DFT results

[r2SCAN+rVV10] MgAlAsSe (space group R3m): calculated VBM–CBM gap = 2.38 eV
[r²SCAN] Ta2FePd9 (space group P4/mmm): calculated VBM–CBM gap = 0.00 eV
[HSE] Mn(H2SO4)2(HSO4)2 (space group P21/c): calculated VBM–CBM gap = 6.49 eV
[r²SCAN] Mg3Cd2O5 (space group #12), in the unit cell of Mg3Zn2O5: calculated VBM–CBM gap = 2.68 eV
[r²SCAN] V6CrGe (space group #38): calculated VBM–CBM gap = 0.00 eV
[HSE] Rb3FeO3 (space group #12): calculated VBM–CBM gap = 3.53 eV
[GGA-PBEsol] GaAlAs2 (space group #160): calculated VBM–CBM gap = 0.93 eV
[HLE16] KSrRhH6 (space group #216), (110) in-plane biaxial strain of +2%: calculated VBM–CBM gap = 3.72 eV
[r2SCAN+rVV10] Sr2TeSe (space group #166): calculated VBM–CBM gap = 2.12 eV
[LC-ωPBE] Cd2Hg2ZnSe5 (space group #8), +1.5% biaxial strain in (001), no Poisson relaxation: calculated VBM–CBM gap = 5.28 eV
[PBE0] Rb2BeO2 (space group #139): calculated VBM–CBM gap = 4.82 eV
[SOGGA] Mg2ZrFeRh4 (space group #123): calculated VBM–CBM gap = 0.00 eV
[HSE] BaMnB2O5 (space group P21/c): calculated VBM–CBM gap = 4.27 eV
[HSE] Sr3O2(AsO4) (space group #36): calculated VBM–CBM gap = 2.34 eV
[HSE] Rb3Li3Sb2 (space group #166): calculated VBM–CBM gap = 1.63 eV
[GGA-PBEsol] KNi2Sb2P2 (space group #71): calculated VBM–CBM gap = 0.00 eV
[rev-vdW-DF2] Bi2Se2Te (space group #71) (remark: doubtful: the gap is so narrow that the bands may be crossed or inverted): calculated VBM–CBM gap = 0.13 eV [experiment: Bi2Se2Te (alloy, R-3m): band gap 0.25 eV (ARPES at 10-80 K)]
[HSE] BaLaCuSe3 (space group Pnma): calculated VBM–CBM gap = 1.94 eV
[B1WC] Al4P3Sb (space group Amm2), +1% uniaxial strain along [100]: calculated VBM–CBM gap = 1.23 eV
[HSE] K2InAsI6 (space group R3): calculated VBM–CBM gap = 0.99 eV
[M06-2X] MgCd2ZnSe4 (space group #160): calculated VBM–CBM gap = 4.38 eV
[HSE] Ca2CrNb2O8 (space group P-1): calculated VBM–CBM gap = 2.81 eV
[HSE] BaAuSb (space group #109): calculated VBM–CBM gap = 0.00 eV
[GGA-PBEsol] LaNiBi (space group F-43m), +3.6% shear strain between [001] and [110]: calculated VBM–CBM gap = 0.33 eV
[HSE] Cs2CdI3Br (space group #71): calculated VBM–CBM gap = 2.70 eV
[HSE] SrPt(SO4)2 (space group C2/m): calculated VBM–CBM gap = 3.83 eV
[HSE] Ca2Mg(AsO4)2·2H2O (space group P21/c): calculated VBM–CBM gap = 6.18 eV
[HSE] Al1.25As0.75O3 (space group R-3c), random alloy (remark: The cell didn't keep the structure that is given, since its atoms moved up to 2.1 Å from their sites, so its values are those of a distorted form; The semilocal gap was 0.09 eV narrower at other k-points than at the end members' valleys, so the gap is too wide by about that): calculated VBM–CBM gap = 4.31 eV
[mTASK] Rb2AgVS4 (space group #70), structure relaxed with r2SCAN+rVV10: calculated VBM–CBM gap = 2.01 eV
[HSE] HfNbCoSi2 (space group C2/m): calculated VBM–CBM gap = 0.00 eV
[TASK] SrCu2O2 (space group #141): calculated VBM–CBM gap = 2.37 eV [experiment: band gap 3.2 eV (p-type)]
[HSE] Ga3Al2P2Sb3 (space group Cm), (010) surface, 6.2 Å film: calculated VBM–CBM gap = 0.74 eV